Computed values

[mBEEF] Rb2MoOBr5 (space group I4mm): largest spin moment on one atom = 0.925 μB
[HSE06] tetragonal PdCrMo2N (space group P4/mmm) (remark: doubtful): largest spin moment on one atom = 3.040 μB
[HSE06] cubic Ni8N (space group Fm-3m), [001] axis strained uniaxially by +0.5%: largest spin moment on one atom = 0.734 μB
[LDA] tetragonal CuPd2Nb (space group P4/mmm) (remark: doubtful: a missing or small moment may come from starting with too little spin, or none): largest spin moment on one atom = 0.000 μB
[CAM-B3LYP] triclinic CuAs2O6 (space group P-1), [010] axis strained uniaxially by -2.4%: largest spin moment on one atom = 0.730 μB
[HSE12s] hexagonal uranium(V,VI) oxide (space group P-62m): largest spin moment on one atom = 0.602 μB
[PBEsol] Mg3Sc4Ir (space group P4/mmm) (remark: doubtful): largest spin moment on one atom = 0.036 μB
[PBEsol] cubic FeRuHfGe (space group F-43m), with the lattice vectors of TiRuFeGe: largest spin moment on one atom = 0.000 μB
[HSE06] TiIn3C3 (space group P63/mmc), on the lattice of ScIn3C3: largest spin moment on one atom = 0.805 μB
[r2SCAN+D4] orthorhombic Cu3BaO4 (space group Cmmm): largest spin moment on one atom = 0.567 μB
[r2SCAN+rVV10] double perovskite RuLa2LiO6: largest spin moment on one atom = 2.013 μB, median energy of the optical transitions = 6.660 eV [lab value: ordered moment 2.2 μB (powder, for Ru, neutron diffraction)]
[HISS] tetragonal Pt3Co (space group P4/nmm) (remark: doubtful): largest spin moment on one atom = 2.131 μB [lab value: Pt3Co (Pm-3m): ordered moment 1.64 μB (for Co, polarized neutron diffraction)]
[PBEsol+SOC] chalcopyrite copper aluminum sulfide, point defect Pt_Al, 1 in every 8 substituted: largest spin moment on one atom = 0.296 μB, largest orbital moment on one atom, in size = 0.158 μB
[r2SCAN] monoclinic NiScF5 (space group C2/c) (remark: not the ground state): largest spin moment on one atom = 1.764 μB
[r2SCAN+rVV10] rhombohedral SnMnTl2Cl6 (space group R-3), (11-20) facet, t_film = 3.7 Å (remark: not the ground state; doubtful: the result may have an error that comes from the set-up or the analysis): largest spin moment on one atom = 4.417 μB
[HSE06] trigonal V2MnCaK2O8 (space group P-3m1): largest spin moment on one atom = 4.571 μB